Computed values

Formula	Symmetry	Case	Method	Remark	Result	measured
Hf0.25Cr0.75N	Fm-3m	random alloy	r²SCAN	-	average sphere-integrated spin moment magnitude per Cr atom 2.41 Bohr magnetons	-
K₃NaMgCl₆	R3̄c	-	r²SCAN+rVV10	-	m* of holes parallel to the (001) plane 6.8 m_e; hole effective mass along [001] 12 m_e	-
C₁₄H₁₂O₄S	Cc	-	r²SCAN+rVV10	-	zz component of the S electric-field-gradient tensor in its principal axis system 8.65 ×10²¹ V/m²; (Vxx − Vyy)/Vzz at the S site 0.15; magnitude of CQ(S) 14.5 MHz; highest S NQR frequency 7.28 MHz	-
Fm-3m RbBr(110) on I-42d CuGaTe2(110)	-	-	r²SCAN+rVV10	-	interface separation energy 0.254 J/m²; shortest distance across the interface 2.55 Å; interfacial dipole -1.88 eV	-
CuAlSeS	Pna2₁	-	HSE	-	computed Eg 2.8 eV	-
Na₃MoBr₈	C222	-	r²SCAN+U+rVV10	-	formation energy from the elements -1.1 eV per atom	-
Cs₃Cu₅O₄	C2/m	-	r²SCAN	-	V/N 25 Å3/atom	Cs3Cu5O4 (P21/c): volume 23.04 Å³/atom (diffraction)
Na2Ca3PbO6	C2/m	-	HSE	-	computed Eg 3.1 eV	-
MgMn2SnO6	R3	at 300 K	r²SCAN+U	-	lattice contribution to the thermal conductivity 8.0 W m⁻¹ K⁻¹; monoisotopic lattice thermal conductivity 8.0 W m⁻¹ K⁻¹; κ_lat (grain size 100 nm) 4.6 W m⁻¹ K⁻¹; lattice contribution to the thermal diffusivity 2.7 mm²/s; isochoric volumetric heat capacity 2.92 MJ/(m³ K); heat-capacity-weighted anharmonic linewidth (% of frequency) 1.5	-
P-4m2 Ga2AsP(112) [zincblende (110)] on P-4m2 InGaP2(112) [zincblende (110)], fit 2	-	-	r²SCAN+rVV10	not checked against measurements	VBM of Ga₂AsP relative to InGaP₂ 0.15 eV; CBM of Ga₂AsP relative to InGaP₂ 0.16 eV	-
Na₄Pt₃TiO₈	C2/m	S substitutional on O, Wyckoff position 4i (0.18, 0, 0.75), at the chemical potential limit that most favours the defect	r²SCAN with HSE06 band edges	-	formation energy for EF in the middle of the band gap 4.13 eV	-
Y₅Sc₄Pd₄	I4/m	-	r²SCAN	-	plasma frequency ωp 1.43 eV; rms electron group velocity at EF 1.40 ×10⁵ m/s; ρ0λ product 36.9 ×10⁻¹⁶ Ω m²; smallest intraband plasma frequency 0.90 eV; largest intraband plasma frequency 2.12 eV; resistivity–mean free path product along the best axis 17.6 ×10⁻¹⁶ Ω m²	-